KPI3 (P-1, no. 2) by r2SCAN+rVV10 -> formation energy -0.67 eV per atom
YAl2 (P6/mmm) by RPA@r2SCAN (remark: doubtful: it includes the strain energy of another functional's geometry) -> formation energy -0.59 eV per atom; vs measured: YAl2 (Fd-3m): formation enthalpy = -160.4 kJ/mol, or -0.5542 eV/atom (Calvet calorimetry)
chalcopyrite GaAlAs2 (I-42d) by HSE -> formation energy -0.53 eV per atom
LaMg2Ag4 (I4/mmm, no. 139) by r²SCAN -> formation energy -0.27 eV per atom
Be3WN4 (P-43m, no. 215) by HSE -> formation energy -0.82 eV per atom
Ba2SeS6 (P-1, no. 2) by r2SCAN+rVV10 -> formation energy -1.07 eV per atom
CaSiO2 (P-1, no. 2) by r²SCAN -> formation energy -2.82 eV per atom
Y3Zn (Immm, no. 71) by r²SCAN -> formation energy -0.16 eV per atom
Hf6MnCo5 (Cmmm, no. 65) by r²SCAN -> formation energy -0.34 eV per atom
Ce6Mg23Si (Fm-3m, no. 225) by r²SCAN -> formation energy -0.13 eV per atom
K2VF5 (Immm) by r2SCAN+U -> formation energy -3.19 eV per atom
TiMn4In (F-43m, no. 216) by r²SCAN (remark: doubtful) -> formation energy -0.01 eV per atom